| Formula | Symmetry | System | Functional | Remark | Result | measured |
|---|---|---|---|---|---|---|
| Li2SnAs2 | Cmc21 | - | r²SCAN | - | magnetic moment per atom 0.00 μB per atom | - |
| NbMnSi | Pnma | - | r²SCAN | - | formation energy -0.61 eV atom⁻¹ | - |
| NaSnSbS3 | P3m1 | - | PBE | - | calculated min. direct gap 0.56 eV | - |
| Li3IrSi | R3m | - | r²SCAN | - | V/N 13.3 Å³/atom | - |
| dolomite (CaMgC2O6) | - | (0001) plane strained biaxially by -3%, remaining dimensions unchanged | PBEsol | - | avg. NN distance r_NN 1.462 Å; minimum distance from Mg to its nearest neighbors 2.027 Å; longest center-to-vertex distance in the Mg coordination polyhedron 2.027 Å | - |
| LaAgSb2 | P4/nmm | under 2 GPa | PET-OMAD-S (machine-learned potential) | - | V/N 24.8 Å³/atom | - |
| NaLaO2 | Fd-3m | - | a learned potential, quasi-harmonic to first order, on a structure that the potential relaxed and DFT didn't | - | α_L (directional avg., 300 K, ML potential) 19.8 ×10⁻⁶ K⁻¹; average Grüneisen parameter at 300 K from a machine-learning potential 1.90; thermal pressure coefficient at 300 K from a machine-learning potential 4.22 MPa/K; axial thermal expansivity along a at T = 300 K using a machine-learned force field 19.8 ×10⁻⁶ K⁻¹; coefficient of thermal expansion in the b direction at 300 K calculated with a machine learning interatomic potential 19.8 ×10⁻⁶ K⁻¹; α_c (300 K, MLIP) 19.8 ×10⁻⁶ K⁻¹ | - |
| InAlN2 | P3m1 | biaxial ε_∥ = -2.4%, (10-10) plane | PBEsol | - | G_VRH 72.84 GPa; E_Hill 192.9 GPa; energy difference ΔE with respect to the unstrained lattice 14.98 meV per atom; average in-plane normal stress (+ tensile, − compressive) -7.790 GPa; Poisson's ratio from the Hill-averaged bulk and shear moduli 0.324 | - |
| B1 RbCl | - | under 2 GPa | PET-OMAD-S (machine-learned potential) | - | longitudinal acoustic velocity (polycrystalline average) 3.496 km s⁻¹; shear sound speed (polycrystalline) 1.723 km s⁻¹; Debye temperature Θ_D from the average sound velocity 181.8 K | RbCl (Fm-3m) at ambient pressure: Debye temperature = 168 K (298 K, from elastic constants, sound velocities); RbCl (NaCl structure, Fm-3m) at ambient pressure: transverse speed of sound = 1.657 km/s (polycrystal, derived from elastic constants and density, VRH average); RbCl (rock salt, Fm-3m) at ambient pressure: longitudinal speed of sound = 3.056 km/s (295 K, Hill average from single-crystal stiffnesses, ultrasonic pulse) |
| (111)-oriented CuNi3 surface | Pm-3m | 6.0-Å-thick slab | PBEsol | doubtful | magnetic moment per atom 0.45 μB per atom | - |
| 2H-SnS2 | P-3m1 | sheet, 2 layers | PBE+D3(BJ) | - | cleavage energy 0.33 J m⁻² | - |
| Sm2Ti2O5S2 | I4/mmm | - | PBE | - | V/N 15.5 Å³/atom | volume = 15.22 Å³/atom (diffraction) |
| Cs2SnI | I-4 | - | HSE06 | - | calculated energy band gap 1.64 eV | - |
| rock-salt YSb | Fm-3m | - | PET-OMAD-S (machine-learned potential) | without LO-TO splitting | highest Γ-point phonon frequency 161 cm-1 | - |
| KMgAlP2 | Cmme | - | LAK | - | formation energy -0.80 eV atom⁻¹ | - |
| KGeBrCl2 | Pna21 | - | r2SCAN+rVV10 | - | ρ 2.95 g/cc; formation energy with respect to competing phases 26 meV per atom; cohesive energy E_c 3.22 eV atom⁻¹ | - |